First-principles data

When K2O in Pnma is calculated with PET-OMat-S+D3(BJ) (machine-learned potential), the mean atomic volume is 20 Å3/atom. Experimentally, K2O (Fm-3m) has a volume of 22.22 Å³/atom (diffraction).
We ran GGA-PBEsol on RbClF2 in No. 166 and found that its mean atomic volume is 26 Å3/atom.
We ran DFT-LDA on tetragonal CHN (0.5 GPa) and found that its mean atomic volume is 10 Å3/atom.
When potassium thallium plutonium bromide (K2TlPuBr6) in No. 14 is calculated with r²SCAN+U, the mean atomic volume is 37 Å3/atom.